First-principles data

We ran SevenNet-l3i5 (machine-learned potential) on Ba₃Mg₃Au₆Zn₂Cd (space group #5) and found that its average volume per atom is 25.6 Å³ per atom. When KBiSe₂ (space group #166) is calculated with r2SCAN+rVV10, the average volume per atom is 30.0 Å³ per atom. Experimentally, it has a volume of 30.22 Å³/atom (298 K, diffraction). When LaAcNi₂Sb₂ (space group #164) is calculated with r2SCAN, the average volume per atom is 24.7 Å³ per atom. We ran r2SCANh on CuAlSiAs2S (space group C2221) and found that its average volume per atom is 20.1 Å³ per atom. When NaLiTlSb (space group #160) is calculated with PBEsol (remark: doubtful: it relaxed to a cell whose proportions differ from the given one's by over 8%), the average volume per atom is 27.2 Å³ per atom. We ran r2SCAN+rVV10 on V2Ni5Pd (space group I4/mmm) and found that its average volume per atom is 11.5 Å³ per atom. When FeSnPb (space group Ima2) (spins alternating (100) planes) is calculated with PBEsol, the average volume per atom is 19.4 Å³ per atom. We ran optB88-vdW on AlSiS (space group #166) (at p = 1 GPa) and found that its average volume per atom is 21.6 Å³ per atom.